First-principles data

AlB3N4 in #115, (100)-plane biaxial strain: -1.5%; PBE+D3(BJ); theoretical minimum vertical band gap 3.269 eV
CaMg2As2 in P-3m1; DFT (PBE); theoretical minimum vertical band gap 1.661 eV
chalcopyrite ZnGeP2 in I-42d; HSE06@PBE; theoretical minimum vertical band gap 2.030 eV; vs experiment: smallest direct gap 2.39 eV (300 K, reflectance spectra)
ordered MoSe0.5S1.5, two-dimensional structure, -1.6% uniaxial strain along the shortest lattice vector; PW91; theoretical minimum vertical band gap 1.769 eV
LaY2LuO6 in P3m1; HSE06@PBE; theoretical minimum vertical band gap 6.294 eV
ordered Mg0.5Zn0.5O in #156, (0001)-plane biaxial strain: -1%; HSE06@PBE; theoretical minimum vertical band gap 3.600 eV; vs experiment: Mg0.5Zn0.5O (alloy, P63mc): band gap 4.5 eV (film)
indium trifluoride in #167; HSE06@PBE; theoretical minimum vertical band gap 6.300 eV; vs experiment: band gap 8.2 eV
ordered Li0.5Na0.5Cl0.5Br0.5 in #160; GW (G0W0 from PBE); theoretical minimum vertical band gap 6.998 eV
zinc-blende gallium monoarsenide; HSE06@PBE; theoretical minimum vertical band gap 1.127 eV; vs experiment: band gap 1.42 eV (sphalerite, 298 K)
W3S4Se2 in Cm, sheet, 3 layers; DFT (LDA); theoretical minimum vertical band gap 1.294 eV
GaBAsSb in #160, (0001)-plane biaxial strain: +0.8%; HSE06@PBE; theoretical minimum vertical band gap 1.410 eV
Rb3Na2Br5 in I4/mmm; PBE0; theoretical minimum vertical band gap 5.671 eV
BeCdSeTe in #25; DFT (PBE); theoretical minimum vertical band gap 0.943 eV
ordered W0.5Mo0.5O3 in #4, +3% strain along [010], no Poisson relaxation; PBE0@PBE; theoretical minimum vertical band gap 3.648 eV
ScGe2SbTe5 in P3m1, -1% biaxial strain in the (0001) plane; rev-vdW-DF2; theoretical minimum vertical band gap 0.421 eV
Ca3PI3 in #221; hybrid DFT (HSE06); theoretical minimum vertical band gap 2.170 eV
calcium magnesium nitride in #164, (0001)-plane biaxial strain: -1.6%; DFT (PBEsol); theoretical minimum vertical band gap 2.257 eV; vs experiment: unstrained CaMg2N2 (trigonal P-3m1): band gap 3.2 eV (powder, 300 K, diffuse reflectance)
HgZn2S3 in P3m1; DFT (LDA); theoretical minimum vertical band gap 0.636 eV
ordered Ga0.5Al0.5N in #156, (0001)-plane biaxial strain: +0.75%; PBE+D3(BJ)+SOC; theoretical minimum vertical band gap 2.724 eV
antifluorite dipotassium monosulfide; HSE06@PBE; theoretical minimum vertical band gap 3.464 eV
Cs2PdF6 in #225; HSE06@PBE; theoretical minimum vertical band gap 4.613 eV
AlBP2 in #160, under uniaxial strain of +1% in the [11-20] direction; rev-vdW-DF2; theoretical minimum vertical band gap 1.387 eV
germanium(II) bromide, two-dimensional structure; HSE06@PBE; theoretical minimum vertical band gap 3.682 eV
GaNbO4 in P-4m2; optB88-vdW; theoretical minimum vertical band gap 2.189 eV
GaP in F-43m, on the lattice of GaAs; hybrid DFT (HSE06); theoretical minimum vertical band gap 1.801 eV; vs experiment: unstrained GaP (F-43m): smallest direct gap 2.78 eV (298 K, at zone centre)
ordered Ba0.5Sr0.5Zr0.5Hf0.5O3 in #47, P = 10 GPa; PBE0@PBE; theoretical minimum vertical band gap 6.143 eV
HfSiC2 in #156; WC; theoretical minimum vertical band gap 1.166 eV
GaBNP in P3m1, +1.2% biaxial strain in the (0001) plane; GW (G0W0 from PBE); theoretical minimum vertical band gap 1.458 eV
rock-salt NaCl in #225, P = 4 GPa; revPBE; theoretical minimum vertical band gap 5.960 eV; vs experiment: NaCl (Fm-3m) at ambient pressure: band gap 8.81 eV
MgO in Fm-3m, +1.6% uniaxial strain along [001]; HSE06@PBE; theoretical minimum vertical band gap 6.387 eV; vs experiment: unstrained MgO (Fm-3m): band gap 7.8 eV
ordered Hf0.5Zr0.5S2 in #164; HSE06@PBE; theoretical minimum vertical band gap 2.580 eV
half-Heusler ScNiSb in F-43m, +1.2% uniaxial strain along [001]; hybrid DFT (HSE06); theoretical minimum vertical band gap 1.637 eV